compound	space group	case	functional	result	expt.
monoclinic NpI₂Br₂	P2/m	-	r²SCAN+rVV10	shortest Np–Br bond length 2.85 Å; shortest Np–I bond length 2.89 Å	-
orthorhombic Ti₃FeN(110) surface	Cmcm	film thickness 11.4 Å	r²SCAN+rVV10	E_vac − E_F 3.21 eV	-
Na2HgBr3Cl	Cm	-	PBEsol	lowest optical phonon frequency at Γ (imaginary shown as negative) 32.48 cm⁻¹; mean electronic dielectric constant ε_∞ 3.714; direction-averaged n(0) 1.927	-
RbInS2	C2/c	-	vdW-DF-cx	cell length a 11.074 Å; b-axis lattice constant 11.074 Å; cell length c 15.662 Å; unit cell parameter beta 100.20 °	a = 11.065, b = 11.064, c = 15.58 Å (single crystal, 153 K, single-crystal X-ray diffraction, on the paper's own axes)